DFT results

BaSr2Ca2F10 (I4/mmm), at 300 K
functional: r²SCAN
lattice thermal conductivity (a): 4.1 W/(m K)
lattice thermal conductivity (b): 4.1 W/(m K)
lattice thermal conductivity (c): 2.7 W/(m K)
experiment: Ca0.4Sr0.4Ba0.2F2 (alloy, Fm-3m): thermal conductivity 1.8 W/(m K) (300 K, absolute steady-state longitudinal heat flow)

delafossite CuAlO2 (R-3m), at 600 K
functional: r²SCAN
lattice thermal conductivity (a): 24 W/(m K)
lattice thermal conductivity (b): 24 W/(m K)
lattice thermal conductivity (c): 28 W/(m K)

SnBiBS4 (P21, no. 4), at 300 K
functional: r2SCAN+rVV10
lattice thermal conductivity (a): 0.63 W/(m K)
lattice thermal conductivity (b): 1.3 W/(m K)
lattice thermal conductivity (c): 0.49 W/(m K)

In4Se3S (P63mc, no. 186), at 600 K
functional: r2SCAN+rVV10
lattice thermal conductivity: 3.3 W/(m K)
isotopically pure lattice thermal conductivity: 3.3 W/(m K)
lattice thermal conductivity in 100 nm grains: 2.3 W/(m K)
lattice thermal diffusivity: 2.3 mm²/s
isochoric heat capacity: 1.42 MJ/(m³ K)
heat capacity weighted anharmonic linewidth percent of frequency: 2.1